DFT results

crystal	symmetry	system	lab value	theory	remark	result
Mg₃InGaO₆	#160	-	-	r2SCAN	-	volume 11.7 Å³/atom
ZnSc₂SeS₃	#8	-	-	r2SCAN	-	energy of formation -1.57 eV/atom
La₆SbP₂Se₃	#12	-	-	r²SCAN+rVV10	-	mean Bader basin volume (La) 23.3 Å³; mean Bader basin volume (Sb) 40.4 Å³; mean Bader basin volume (P) 33.0 Å³; mean Bader basin volume (Se) 34.3 Å³
CaPt3B	P4mm	-	-	PET-OMat-S (machine-learned potential)	-	shear modulus (Hill average) 41.42 GPa; Young's modulus (Hill average) 114.1 GPa; elastic constant C11 217.3 GPa; elastic constant C12 127.1 GPa; elastic constant C13 123.9 GPa; elastic constant C33 210.6 GPa
H-terminated diamond(110) with a Ta₃Sn overlayer	-	-	-	r²SCAN with HSE06 band edges	this method failed its lab check	electron barrier 4.86 eV; hole barrier 0.43 eV
KCuTe	#187	-	-	PET-OMat-S (machine-learned potential)	without LO-TO splitting	top optical phonon 165 cm-1
In₄SiS₄	#9	-	-	r2SCAN	-	powder d 20.0 pm/V; largest d with pump and harmonic polarised alike 37.5 pm/V; Miller ratio 0.019 pm/V
Au₂ZnGeS₄	#121	-	-	r2SCAN	-	lowest optical phonon at the zone centre (negative if imaginary) -57.34 cm⁻¹
NiZnSi	#129	-	-	anisotropic Eliashberg theory in r²SCAN	-	superconducting temperature by anisotropic Eliashberg theory in r2SCAN 1.2 K
SrCoP2O7	P21/c	-	-	r²SCAN+U	-	net moment 0.00 μB/atom
(131) YNiSi₂ surface	#63	Ni termination above Si	-	r2SCAN	-	work function 4.04 eV
Th₂N₂Se	#164	uniaxial strain ε = -1% along [11̄00]	-	PBEsol	-	lowest optical phonon at the zone centre (negative if imaginary) 99.64 cm⁻¹; mean electronic relative permittivity 8.361; long-wavelength refractive index (mean over directions) 2.892
LiVIrAl	#216	-	-	HISS	-	calculated smallest direct gap 1.323 eV; hole mass (harmonic mean over directions) 0.349 m_e
Cs₂NaNbOF₅	#107	-	-	HSE06	-	calculated least direct gap 3.25 eV
rubidium indium molybdate	#164	-	volume 18.62 Å³/atom (diffraction)	HSE06	-	volume 19.3 Å³/atom
Bi₁₁Sb	#8	-	-	r²SCAN+rVV10	-	shear modulus 16.8 GPa; Young's modulus 43.4 GPa; Poisson ratio 0.29; density 9.54 g/cm³; hydrostatic bulk modulus 31.5 GPa; universal anisotropy index 2.2